* Li6PO5I (F-43m), ε_biax = +3% in the (001) plane: DFT (r2SCAN) cell volume per atom 12 Å³ per atom
* C9H6CrO3 (P21/m), at 3 GPa: r2SCAN+rVV10 cell volume per atom 9 Å³ per atom [measured: C9H6CrO3 (P21/m) at ambient pressure: volume = 11.10 Å³/atom (100 K, diffraction)]
* NbMo3CN3 (P3m1): DFT (r2SCAN) cell volume per atom 10 Å³ per atom
* SrCa3Zn4O8 (Pm): rigid-ion Morse (force field) cell volume per atom 13 Å³ per atom
* BaCa6V4O17 (R-3m): DFT (r2SCAN) cell volume per atom 14 Å³ per atom
* GeSiC (Imm2), [100] axis strained uniaxially by +1.5%: HSE12 cell volume per atom 14 Å³ per atom
* Rb2PuO2Cl4 (C2/m), ε_biax = +1.6% in the (001) plane: mBEEF cell volume per atom 28 Å³ per atom [measured: unstrained Rb2PuO2Cl4 (C2/m): volume = 26.12 Å³/atom (100 K, diffraction)]
* Fr2PbCl4 (I4/mmm): DFT (r2SCAN) cell volume per atom 41 Å³ per atom